First-principles data

Q: What does r2SCAN shifted to the HSE06 gap give for RbKAgH3 (space group P21/m)?
A: The n∞ is 1.75, the ε∞ is 3.06, the RI at 589 nm is 1.84, the birefringence Δn at long wavelengths is 0.083, the birefringence value (Δn) at λ = 589 nm is 0.142 and the constringence is 10.

Task: estimate the DFT-r2SCAN result for MgAg2Ga8 (space group C2/m).
Answer: Ag 4d PDOS per atom integrated over occupied states 9.8, silver 4d band centre (filled states only, Fermi level at zero) -5.39 eV, Ga 4s PDOS per atom integrated over occupied states 1.2, gallium 4s band centre (filled states only, Fermi level at zero) -5.84 eV, Ga 4p PDOS per atom integrated over occupied states 2.1 and gallium 4p band centre (filled states only, Fermi level at zero) -3.58 eV

Task: estimate the PET-OMat-S (machine-learned potential) result for AlYSn2 (space group I4/mmm).
Answer: volume per atom 24 Å³ per atom

Task: estimate the DFT-r2SCAN result for YMg2Pd4In (space group R-3m).
Answer: hyperbolic spectral bandwidth Δ(ħω) 0.00 eV and average interband ε₂ between 800 and 2500 nm 29

Task: estimate the DFT-r2SCAN result for rhombohedral cadmium metastannate.
Answer: square root of the per-axis mean-square displacement (MSD) of Cd at 298 K 0.082 Å, square root of the per-axis mean-square displacement (MSD) of Sn at 298 K 0.065 Å and square root of the per-axis mean-square displacement (MSD) of O at 298 K 0.082 Å

Q: What does HSE03 give for a Cu_Ni (q = 0) center in NiCu3 (space group I4/mmm) (32 atoms per supercell)?
A: The electronic density of states near the Fermi level (within about 0.4 eV) is 0.293 states/eV per atom.

Q: What does DFT-r2SCAN give for the BaCuScSe3(130) surface (space group Cmcm) (outermost layer Cu, subsurface Ba, from the bulk band edges)?
A: The surface IP is 3.9 eV.

Task: estimate the r2SCAN+U result for SnNbMoO6 (space group P42nm).
Answer: Pugh ratio (K/G) 2.43, vl 7.34 km/s, transverse wave speed cT 3.78 km/s, vm 4.24 km/s, TD 550 K and lower limit of lattice thermal conductivity 1.6 W/(m K)

Task: estimate the DFT-HSE06 result for Rb2Al2P2S9 (space group Pmn21).
Answer: calculated VBM–CBM gap 3.7 eV

Q: What does r2SCAN with HSE06 band edges give for a N_O center in RbSmO2 (space group R-3m)?
A: The N_unpaired (q = +2) is 1, the N_unpaired (q = +1) is 2, the N_unpaired (q = 0) is 1 and the N_unpaired (q = -1) is 0.00.

Task: estimate the DFT-r2SCAN result for WFe2Zn (space group Fm-3m) (remark: metallic, and in good metals electrons carry most of the heat).
Answer: Pugh ratio (K/G) 1.80, vl 5.22 km/s, transverse wave speed cT 2.95 km/s, vm 3.28 km/s, TD 416 K and lower limit of lattice thermal conductivity 1.1 W/(m K)

Task: estimate the DFT-r2SCAN result for V3Te (space group Pm-3n).
Answer: square root of the per-axis mean-square displacement (MSD) of V at 298 K 0.062 Å and square root of the per-axis mean-square displacement (MSD) of Te at 298 K 0.060 Å

Task: estimate the r2SCAN+rVV10 result for SrZn3Sb3 (space group R-3).
Answer: magnitude of the Zn quadrupole coupling constant 3.11 MHz, highest zero-field quadrupole resonance frequency of the Zn nuclei 0.858 MHz, principal component of the electric field gradient at the antimony site -10.8 ×10²¹ V/m², η of the EFG at Sb 0.86, magnitude of the Sb quadrupole coupling constant 142 MHz and highest zero-field quadrupole resonance frequency of the Sb nuclei 38.3 MHz

Task: estimate the r2SCAN+rVV10 result for the Sc2MgAl5(111) surface (space group P4/mmm).
Answer: surface energy σ 1.6 J/m2

Task: estimate the DFT-HSE06 result for lead bismuth oxyiodide (space group I4mm).
Answer: calculated VBM–CBM gap 2.6 eV
Experimentally, PbBiO2I (alloy, I4/mmm) has a band gap of 2.34 eV (optical absorption).

Task: estimate the DFT-r2SCAN result for Sc5RhCu4 (space group P4/mmm) (remark: metallic, and in good metals electrons carry most of the heat).
Answer: Pugh ratio (K/G) 2.34, vl 5.34 km/s, transverse wave speed cT 2.78 km/s, vm 3.12 km/s, TD 362 K and lower limit of lattice thermal conductivity 0.92 W/(m K)

Task: estimate the rVV10 result for nevskite (bismuth monoselenide) (-1.5% strain applied along the [1-100] axis).
Answer: strain energy per atom 0.912 meV atom⁻¹ and tension-positive uniaxial stress -0.720 GPa

Q: What does DFT-r2SCAN give for CeZrTaN3 (space group P21/m)?
A: The ⟨q_Bader⟩(Ce) is 1.73 e, the ⟨q_Bader⟩(Zr) is 1.99 e, the ⟨q_Bader⟩(Ta) is 1.64 e and the ⟨q_Bader⟩(N) is -1.79 e.

Q: What does optPBE-vdW give for BaCrNiAs2 (space group I-4m2) (external pressure of 12 GPa)?
A: The electronic density of states near the Fermi level (within about 0.2 eV) is 0.487 states/eV per atom, the degree of spin polarisation around EF is 36.22 % and the maximum local spin moment is 2.039 μ_B.

Q: What does DFT-r2SCAN give for Sc3Ni2IrSn3 (space group P-62m)?
A: The volume per atom is 18 Å³ per atom.

Task: estimate the DFT-r2SCAN result for lithium ytterbium tetraphosphate (space group C2/c) (temp. 300 K).
Answer: ω at 50% κph accumulation (100 nm grains) 60 1/cm and ω at 90% κph accumulation (100 nm grains) 411 1/cm

Task: estimate the r2SCAN+rVV10 result for RbAsS6 (space group Pc).
Answer: mass density 2.64 g/cm³, ΔE vs. competing phases 45 meV atom⁻¹ and atomization energy per atom 3.15 eV/atom

Task: estimate the DFT-r2SCAN result for Si2CN4 (space group Aea2) (+0.5% strain applied along the [010] axis) (remark: doubtful).
Answer: directionally averaged hole effective mass (harmonic mean) 2.065 m_0

Task: estimate the HSE06 + spin-orbit coupling result for hole-type charge carriers in calcium pyroborate (space group P21/c).
Answer: absolute Seebeck coefficient S(T = 600 K) at doping level N = 1e+18 cm⁻³ 750 μV K⁻¹, absolute Seebeck coefficient S(T = 600 K) at doping level N = 1e+19 cm⁻³ 552 μV K⁻¹, absolute Seebeck coefficient S(T = 600 K) at doping level N = 1e+20 cm⁻³ 353 μV K⁻¹ and absolute Seebeck coefficient S(T = 600 K) at doping level N = 1e+21 cm⁻³ 147 μV K⁻¹

Task: estimate the r2SCAN+rVV10 result for CoCrS2 (space group P-4m2) (remark: metallic, and in good metals electrons carry most of the heat).
Answer: Pugh ratio (K/G) 1.52, vl 4.05 km/s, transverse wave speed cT 2.40 km/s, vm 2.65 km/s, TD 302 K and lower limit of lattice thermal conductivity 0.72 W/(m K)

Task: estimate the DFT-r2SCAN result for MoMnIrGe (space group F-43m).
Answer: volume per atom 14 Å³ per atom

Task: estimate the DFT-r2SCAN result for Sn5As4Se (space group C2/m).
Answer: ρλ along the worst axis 10.9 ×10⁻¹⁶ Ω m²

Task: estimate the DFT-r2SCAN result for InGa2BSb4 (space group Pm).
Answer: calculated VBM–CBM gap 0.0 eV

Task: estimate the DFT-HSE06 result for the MnSc2SnO6(01-12) surface (space group R3) (outermost layer O, subsurface O and 2 Sc, from the bulk band edges).
Answer: surface electron affinity (EA) 1.7 eV

Task: estimate the DFT-r2SCAN result for the TiIrGa5(100) surface (space group P4/mmm).
Answer: surface energy σ 0.9 J/m2

Q: What does r2SCAN+rVV10 give for C4H16B2N2 (space group P-1)?
A: The elastic constant C45 is 1.5 GPa, the elastic constant C46 is 0.0 GPa and the elastic constant C56 is -0.2 GPa.

Q: What does DFT-r2SCAN give for BaSrAu2Ga2 (space group P-3m1)?
A: The volume per atom is 27 Å³ per atom.